DFT results

At the r2SCAN + SOC level, hole carriers in CdGaAsS (space group R3m, no. 160) (remark: The undoped crystal's own electrons and holes change the coefficient by 10 μV/K or more up to 10¹⁸ per cm³ at 900 K, and the second set's often at heavier doping and lower temperature too. Those values hang on the gap, and on giving electrons and holes the same relaxation time. r2SCAN usually makes a gap too narrow. HSE06 gives these bands a gap of 1.30 eV) shows a peak thermoelectric power factor per relaxation time at 300 K of 6.6 ×10¹⁰ W/(m K² s), a peak thermoelectric power factor per relaxation time at 600 K of 19 ×10¹⁰ W/(m K² s) and a peak thermoelectric power factor per relaxation time at 900 K of 35 ×10¹⁰ W/(m K² s). According to r²SCAN, Ba5Ta4O15 (space group P-3m1, no. 164) has a κ_lat along the a axis at 300 K from the phonon Boltzmann equation in r2SCAN of 3.87 W/(m K), a lattice thermal conductivity along the b axis at 300 K (BTE, r2SCAN) of 3.87 W/(m K), a r2SCAN BTE lattice thermal conductivity along c at 300 K of 2.41 W/(m K), a r2SCAN BTE mean free path Λ50 at 50% thermal conductivity accumulation at 300 K of 13.5 nm, a mean κ_lat at 300 K with no phonon–isotope scattering (r2SCAN phonon BTE) of 3.39 W/(m K) and a 4-phonon to total scattering rate ratio for heat-carrying modes (phonon BTE, r2SCAN, 300 K) of 7.7 %. According to MACE-MPA-0 (machine-learned potential), CaCrMnP2 (space group I-4m2, no. 119) (remark: doubtful: it relaxed to a cell whose proportions differ from the given one's by over 8%) has a mean atomic volume of 15.8 Å^3/atom. At the r2SCAN+DMFT at 600 K with a fixed double counting level, Mo3Cr (space group P4/nmm) (double counting: fixed, bands: r2scan, kelvin: 600) shows a share of the density of states projected onto magnetic ions at the poorer gap edge in dynamical mean-field theory (0 if there is no gap or a wide band sets it) of 0.00 %. At the r2SCAN + SOC level, hole carriers in Cu2MgSiTe4 (space group I-42m, no. 121) (remark: The undoped crystal's own electrons and holes change the coefficient by 10 μV/K or more up to 10¹⁸ per cm³ at 900 K, and the second set's often at heavier doping and lower temperature too. Those values hang on the gap, and on giving electrons and holes the same relaxation time. r2SCAN usually makes a gap too narrow. HSE06 gives these bands a gap of 1.37 eV) shows a 300 K Seebeck coefficient when doped to 1e+18 carriers per cubic centimeter of 459 μV K⁻¹, a 300 K Seebeck coefficient when doped to 1e+19 carriers per cubic centimeter of 265 μV K⁻¹, a 300 K Seebeck coefficient when doped to 1e+20 carriers per cubic centimeter of 105 μV K⁻¹ and a 300 K Seebeck coefficient when doped to 1e+21 carriers per cubic centimeter of 38 μV K⁻¹. According to HSE, a Cl interstitial defect in amorphous Hf0.1667Si0.1667O0.6667 (averaged over sites) (remark: this method missed its lab check; a learned potential made the glass) has an Et − EV, vertical transition +1 → 0 of 5.46 eV, a vertical CTL (+1 → 0) depth from the CBM of 0.48 eV, an Et − EV, vertical transition 0 → -1 of 3.49 eV and a vertical CTL (0 → -1) depth from the CBM of 2.45 eV. According to r2SCAN shifted to the HSE06 gap, Na2Cu(SeO4)2 (space group P-1, no. 2) has a direct absorption onset at α = 1 μm⁻¹ of 4.79 eV, a calculated absorption onset energy minus bandgap of 0.63 eV, a direct absorption onset at α = 10 μm⁻¹ of 5.31 eV, an optical absorption coefficient for vertical transitions at a wavelength of 589 nm of 0.00 per μm and an ideal solar cell efficiency for a 0.5 μm thick absorber with direct absorption only of 0.0 %. According to r2SCAN+rVV10 shifted to the HSE06 gap, Cs2RhVS4 (space group Fddd, no. 70) has a calculated absorption onset energy minus bandgap of 0.01 eV and an ideal solar cell efficiency for a 0.5 μm thick absorber with direct absorption only of 31.0 %. At the PET-OMat-S (machine-learned potential) level, Li2In2SeS3 (space group C2, no. 5) shows a θD from elastic constants of 245.8 K. According to evGW0@PBEsol, CsCN5O2 (space group Cc, no. 9) has a calculated band gap of 7.01 eV. At the HSE level, Zn replacing Al in HfAlC2 (space group P4/mmm, no. 123) (1/8 substitution) shows a substitutional energy of 2.25 eV. According to r2SCAN+rVV10, YbTc2O8 (space group P-3m1, no. 164) has an optical reflectivity R at 450 nm of 18 %, an optical reflectivity R at 550 nm of 13 %, an optical reflectivity R at 633 nm of 11 % and an optical reflectivity R at 650 nm of 10 %. According to PET-OMat-S (machine-learned potential), BaMg2Ni3 (space group P4/mmm) has a bulk modulus B0 of 55 GPa. At the HSE level, a F interstitial defect complexed with Mg replacing In in bixbyite In2O3 (space group Ia-3, no. 206) (remark: Mg_In–F_i can rearrange into a lower defect; shallow levels aren't counted) shows a lowest stable charge state of -2 e. At the r²SCAN level, Ca2Rh3As2 (space group C2/m, no. 12) shows an E_f of -0.78 eV/atom. According to r2SCAN+rVV10, LaOF (space group P4/nmm, no. 129) has a modulus of rigidity (G) of 59 GPa and an elastic modulus of 154 GPa. According to r2SCAN+rVV10 with HSE06 band edges, N on S's site in BaZnSnS4 (space group Fdd2) (site 16b at 0.03 0.38 0.63, in the growth that favours it most) has a formation energy at the VBM for charge state +2 of 2.54 eV, a formation energy at the VBM for charge state +1 of 4.01 eV, a formation energy at the VBM for charge state 0 of 3.68 eV and a formation energy at the VBM for charge state -1 of 4.83 eV. At the HSE level, cubic Rb2TeI6 shows a calculated lowest direct bandgap of 2.10 eV, a calculated band gap including spin-orbit coupling of 1.49 eV and a calculated Eg^dir (with SOC) of 1.81 eV. Measurements on Rb2TeI6 (P4/mnc) find an optical gap of 1.46 eV (300 K, diffuse reflectance). According to HSE, TeSe3O (space group P1) (+1% biaxial strain in the (010) plane) has a mean atomic volume of 29.7 Å^3/atom. According to HSE, K4RhSbCl12 (space group P4/mmm) has a calculated band gap of 1.34 eV. According to r2SCAN+rVV10, the 119Sn Mössbauer parameters of Sr2Sn3Bi3 (space group P-62m, no. 189) has a Sn Mössbauer isomer shift with respect to CaSnO3 or SnO2 of 2.73 mm/s, a Sn Mössbauer ΔEQ of 0.78 mm/s, an electric field gradient Vzz at Sn of -9.28 ×10²¹ V/m² and a Sn-site field-gradient asymmetry parameter of 0.31. According to GGA-PBEsol, kesterite Ag2ZnGeSe4 has a minimum optical phonon frequency ω_min at the Γ point (imaginary modes negative) of 20.60 1/cm, an average lattice thermal conductivity at 300 K of 0.860 W/(m K), a lattice thermal conductivity perpendicular to the c axis at 300 K of 0.889 W/(m K), a lattice thermal conductivity parallel to c (300 K) of 0.800 W/(m K) and an average κL at 300 K (isotopically pure) of 0.862 W/(m K). At the r²SCAN level, AcP5 (space group P21/m, no. 11) shows a nearest-neighbour P–P distance of 2.16 angstrom and a nearest-neighbour Ac–P distance of 3.16 angstrom. At the r2SCAN with HSE06 band edges level, Mg on Sc's site in Sc11Nb3O24 (space group P1) (site 1a at 0.3 0.64 0.83, in the growth that favours it most) shows a formation energy at the VBM for charge state +1 of 0.85 eV and a formation energy at the VBM for charge state -1 of 2.44 eV.